Computed values

Sc6N7 (P-3m1) by r²SCAN → largest atomic moment 0.21 μB, magnetisation 0.00 T, size of the spin polarisation at Fermi level 0.00 %, lead of parallel spins over the best other order -4 meV per magnetic atom
Sc6Sn2N (Fm-3m) by r²SCAN → largest atomic moment 0.34 μB, magnetisation 0.29 T, size of the spin polarisation at Fermi level 58 %, lead of parallel spins over the best other order 16 meV per magnetic atom
tetragonal Nd2NiO4 (No. 139) by r²SCAN+U (remark: 4f moments left out) → largest atomic moment 1.59 μB, magnetisation 0.00 T, lead of parallel spins over the best other order -153 meV per magnetic atom [measured: Nd2NiO4 (P42/ncm): ordered moment = 3.2 μB (for Nd, at 1.5 K, by neutron diffraction, on a polycrystal)]
orthorhombic GdTaO3 (No. 38) by HSE06 → largest atomic moment 6.86 μB, magnetisation 0.00 T, lead of parallel spins over the best other order -3 meV per magnetic atom
rhombohedral Ba9MnSn9Ge8 (No. 160) by r²SCAN (remark: the magnetic order is undecided) → largest atomic moment 4.21 μB, magnetisation 0.07 T, lead of parallel spins over the best other order -3 meV per magnetic atom
wolframite-type nickel tungstate by HSE06 → largest atomic moment 1.72 μB, magnetisation 0.00 T, lead of parallel spins over the best other order -8 meV per magnetic atom [measured: ordered moment = 2.25 μB (for Ni, by neutron diffraction, on a single crystal)]
alpha-copper pyrovanadate by r²SCAN+U → largest atomic moment 0.71 μB, magnetisation 0.00 T, lead of parallel spins over the best other order -3 meV per magnetic atom [measured: ordered moment = 0.84 μB (for Cu, 5 K, neutron powder diffraction)]
trigonal CaNi2O2 (No. 164) by r²SCAN → largest atomic moment 1.32 μB, magnetisation 0.00 T
triclinic YAgTa2Te6 (No. 2) by r²SCAN+rVV10 → largest atomic moment 0.35 μB, magnetisation 0.00 T, size of the spin polarisation at Fermi level 0.00 %
triclinic TiRu3O6 (No. 2) by r²SCAN+U → largest atomic moment 0.91 μB, magnetisation 0.00 T, size of the spin polarisation at Fermi level 0.00 %
tetragonal Mn(NH2)2 (No. 137) by r²SCAN+U+rVV10 → largest atomic moment 4.07 μB, magnetisation 0.00 T, lead of parallel spins over the best other order -67 meV per magnetic atom
rhombohedral CaTiO2 (No. 166) by r²SCAN+U → largest atomic moment 1.25 μB, magnetisation 0.00 T, lead of parallel spins over the best other order -143 meV per magnetic atom
monoclinic InMoO4(O2) (No. 11) by r²SCAN+rVV10 → largest atomic moment 0.56 μB, magnetisation 0.00 T, lead of parallel spins over the best other order -8 meV per magnetic atom
tetragonal Mg2CoRh5B2 (No. 127) by r²SCAN → largest atomic moment 2.32 μB, magnetisation 0.30 T, size of the spin polarisation at Fermi level 26 %, lead of parallel spins over the best other order 7 meV per magnetic atom
cubic ScRu4Ga3 (No. 229) by r²SCAN (remark: the magnetic order is undecided) → largest atomic moment 0.22 μB, magnetisation 0.09 T, size of the spin polarisation at Fermi level 16 %, lead of parallel spins over the best other order 2 meV per magnetic atom
hexagonal DyMn6Sn6 (No. 191) by r²SCAN (remark: 4f moments left out; the magnetic order is undecided) → largest atomic moment 3.65 μB, magnetisation 0.00 T, size of the spin polarisation at Fermi level 0.00 %, lead of parallel spins over the best other order -1 meV per magnetic atom [measured: ordered moment = 9.97 μB (for Dy, quoted experimental value), saturation moment per atom = 0.2385 μB (4.2 K, high-field free-powder magnetisation)]